Ir4Co5, (110) slab, about 11 Å thick ({100} on the underlying cubic axes), with Rh for the outermost Co
functional: PBEsol+DMFT
electronic heat capacity coefficient γ: 49.869 mJ/(mol K²)

Co2ZnSi [P4/mmm, tetragonal]
functional: PBEsol+DMFT
electronic heat capacity coefficient γ: 7.224 mJ/(mol K²)

Co2Pt [I41/amd, tetragonal]
functional: r2SCAN
energy above hull: 29 meV/atom
cohesive energy: 5.14 eV/atom
states at Fermi level: 0.80 per eV per atom
unenhanced Sommerfeld coefficient: 5.67 mJ/(mol K²)
density: 13.81 g/cm³
formation energy with spin-orbit coupling: -0.087 eV/atom

Sc3Rh2Pt [P4/mmm, tetragonal], -2% biaxial strain in the (001) plane
functional: PBEsol+DMFT
electronic heat capacity coefficient γ: 5.616 mJ/(mol K²)

LaNi4B [P6/mmm, hexagonal]
functional: r2SCAN
vibrational entropy (50 K): 14.4 J/(mol K)
vibrational entropy (100 K): 54.0 J/(mol K)
vibrational entropy (200 K): 123.6 J/(mol K)
vibrational entropy (298 K): 174.0 J/(mol K)
vibrational entropy (600 K): 271.8 J/(mol K)
vibrational entropy (1000 K): 346.8 J/(mol K)

CoInSn4 [P4/mmm, tetragonal]
functional: PBEsol+DMFT
electronic heat capacity coefficient γ: 13.422 mJ/(mol K²)

LiMnC [P4/nmm, tetragonal], double counting: fixed, bands: pbesol, kelvin: 600
functional: PBEsol+DMFT at 600 K with a fixed double counting
magnetic ions' share of the states at the poorer edge of the gap by DMFT, taken as 0 if there is no gap or a wide band sets it: 0.00 %
electronic heat capacity coefficient by DMFT: 12.6 mJ/(mol K²)

Ba3CaRh2O9 [P-3m1, trigonal]
functional: r2SCAN
energy above hull: 9 meV/atom
cohesive energy: 5.11 eV/atom
states at Fermi level: 0.23 per eV per atom
unenhanced Sommerfeld coefficient: 8.0 mJ/(mol K²)
density: 6.38 g/cm³

Mg3Al4Ge2 [P-62m, hexagonal]
functional: r2SCAN
energy above hull: 106 meV/atom
cohesive energy: 3.10 eV/atom
states at Fermi level: 0.33 per eV per atom
unenhanced Sommerfeld coefficient: 7.11 mJ/(mol K²)
density: 3.26 g/cm³

K2MoO2S2 (potassium dioxodithiomolybdate) [C2/c, monoclinic]
functional: r2SCAN+rVV10
isochoric heat capacity (50 K): 51.1 J/(mol K)
isochoric heat capacity (100 K): 96.6 J/(mol K)
isochoric heat capacity (200 K): 133.0 J/(mol K)
isochoric heat capacity (298 K): 149.1 J/(mol K)
isochoric heat capacity (600 K): 165.9 J/(mol K)
isochoric heat capacity (1000 K): 171.5 J/(mol K)

Y3ScZn2 [Pmc21]
functional: r2SCAN
energy above hull: 14 meV/atom
cohesive energy: 3.49 eV/atom
states at Fermi level: 0.32 per eV per atom
unenhanced Sommerfeld coefficient: 4.50 mJ/(mol K²)
density: 5.01 g/cm³

V7Rh(1 0 0) surface [I4/mmm, tetragonal], 4.2 Å film
functional: PBEsol+DMFT
electronic heat capacity coefficient γ: 54.384 mJ/(mol K²)

TiVC2 [P4/mmm, tetragonal]
functional: r2SCAN
mean linear thermal expansion coefficient at 300 K: 7.093 10⁻⁶/K
mean Grüneisen parameter at 300 K: 1.997
heat capacity at constant pressure at 300 K: 71.20 J/(mol K)
entropy at 298.15 K: 55.44 J/(mol K)

ZrTi2S [Cmcm]
functional: r2SCAN
energy above hull: 0.0 meV/atom
cohesive energy: 5.48 eV/atom
states at Fermi level: 0.62 per eV per atom
unenhanced Sommerfeld coefficient: 5.84 mJ/(mol K²)
density: 5.56 g/cm³

ZrRh5 [Cmmm]
functional: r2SCAN
energy above hull: 37 meV/atom
cohesive energy: 5.94 eV/atom
states at Fermi level: 1.19 per eV per atom
unenhanced Sommerfeld coefficient: 16.80 mJ/(mol K²)
density: 11.36 g/cm³

Sr2Ir2Ge [C2/c, monoclinic]
functional: r2SCAN
energy above hull: 0.0 meV/atom
cohesive energy: 4.90 eV/atom
states at Fermi level: 0.21 per eV per atom
unenhanced Sommerfeld coefficient: 2.40 mJ/(mol K²)
density: 9.17 g/cm³
formation energy with spin-orbit coupling: -0.543 eV/atom

EuCuP [P63/mmc, hexagonal]
functional: r2SCAN
energy above hull: 0.0 meV/atom
cohesive energy: 4.18 eV/atom
states at Fermi level: 0.42 per eV per atom
unenhanced Sommerfeld coefficient: 3.00 mJ/(mol K²)
density: 7.03 g/cm³

Sc2Ni2Sn [P4/mbm, tetragonal]
functional: r2SCAN
specific heat at 300 K: 0.378 J/(g K)
electrons part of heat capacity: 2.0 J/(mol K)

V3Ir4Al8 [Pm-3m]
functional: r2SCAN
energy above hull: 0.0 meV/atom
cohesive energy: 5.54 eV/atom
states at Fermi level: 0.52 per eV per atom
unenhanced Sommerfeld coefficient: 18.6 mJ/(mol K²)
density: 8.69 g/cm³
formation energy with spin-orbit coupling: -0.787 eV/atom

amorphous Sn0.59Al0.22W0.19O2.08
functional: r2SCAN+rVV10
remark: a learned potential made the glass
vibrational entropy at 300 K: 2.25 k_B per atom
zero-point energy: 74.8 meV/atom

RuRhPt2Al4 [P4mm, tetragonal]
functional: PBEsol+DMFT
electronic heat capacity coefficient γ: 6.648 mJ/(mol K²)

Fe3Sn [P63/mmc, hexagonal], +1% biaxial strain in the (10-10) plane, other dimensions held
functional: PBEsol+DMFT
electronic heat capacity coefficient γ: 155.92 mJ/(mol K²)

B2 rhodium aluminide (RhAl), -2% biaxial strain in the (110) plane
functional: PBEsol+DMFT
electronic heat capacity coefficient γ: 1.188 mJ/(mol K²)

V4GeC2S [P-6m2, hexagonal]
functional: r2SCAN
energy above hull: 70 meV/atom
cohesive energy: 5.78 eV/atom
states at Fermi level: 0.67 per eV per atom
unenhanced Sommerfeld coefficient: 12.56 mJ/(mol K²)
density: 6.02 g/cm³

ZrIr3Al2 [P4/mmm, tetragonal]
functional: r2SCAN
energy above hull: 10 meV/atom
cohesive energy: 6.73 eV/atom
states at Fermi level: 0.27 per eV per atom
unenhanced Sommerfeld coefficient: 3.90 mJ/(mol K²)
density: 13.5 g/cm³
formation energy with spin-orbit coupling: -0.998 eV/atom

Ti2SnO6 [P21/c, monoclinic]
functional: PET-MAD, harmonic, on a structure that the potential relaxed and DFT didn't
ratio of the lowest phonon gap's upper edge to its lower (1 if there is no gap) by a learned potential: 1
zero-point energy by a learned potential: 70.7 meV per atom
vibrational entropy at 298 K by a learned potential: 153.9 J/(mol K)

Y2(SO4)3 (yttrium sulphate) [R-3c, rhombohedral]
functional: r2SCAN
isochoric heat capacity (50 K): 76 J/(mol K)
isochoric heat capacity (100 K): 143 J/(mol K)
isochoric heat capacity (200 K): 221 J/(mol K)
isochoric heat capacity (298 K): 274 J/(mol K)
isochoric heat capacity (600 K): 360 J/(mol K)
isochoric heat capacity (1000 K): 398 J/(mol K)
experiment: Y2(SO4)3 (phase not stated): heat capacity = 61.5 cal/(mol K) (273 to 373 K, mean over the range)

YCu6O8Br [Fm-3m]
functional: r2SCAN
vibrational entropy (50 K): 27 J/(mol K)
vibrational entropy (100 K): 91 J/(mol K)
vibrational entropy (200 K): 224 J/(mol K)
vibrational entropy (298 K): 339 J/(mol K)
vibrational entropy (600 K): 584 J/(mol K)
vibrational entropy (1000 K): 779 J/(mol K)

MnZrS3 [P21/m, monoclinic]
functional: r2SCAN
vibrational entropy (50 K): 8.5 J/(mol K)
vibrational entropy (100 K): 37.0 J/(mol K)
vibrational entropy (200 K): 95.0 J/(mol K)
vibrational entropy (298 K): 138.5 J/(mol K)
vibrational entropy (600 K): 221.0 J/(mol K)
vibrational entropy (1000 K): 284.0 J/(mol K)

Pb (elemental lead) [Fm-3m, cubic]
functional: r2SCAN
gap spread: 40 %
London penetration depth: 34 nm
coherence length: 91 nm
Sommerfeld coefficient with phonon enhancement: 3.1 mJ/(K² mol of formula units)
states of both spins at Fermi level: 0.49 per eV per atom
plasma energy: 9.4 eV
experiment: Sommerfeld coefficient = 2.98 mJ/(mol K²) (calorimetry), plasma energy = 7.36 eV (from a Drude fit to permittivity)

Ba2TaVO6 [I4/mmm, tetragonal]
functional: r2SCAN+U
vibrational entropy (50 K): 14 J/(mol K)
vibrational entropy (100 K): 56 J/(mol K)
vibrational entropy (200 K): 145 J/(mol K)
vibrational entropy (298 K): 219 J/(mol K)
vibrational entropy (600 K): 374 J/(mol K)
vibrational entropy (1000 K): 496 J/(mol K)

La3Pd4Ge4 [Immm]
functional: r2SCAN
vibrational entropy (50 K): 70 J/(mol K)
vibrational entropy (100 K): 189 J/(mol K)
vibrational entropy (200 K): 353 J/(mol K)
vibrational entropy (298 K): 458 J/(mol K)
vibrational entropy (600 K): 646 J/(mol K)
vibrational entropy (1000 K): 785 J/(mol K)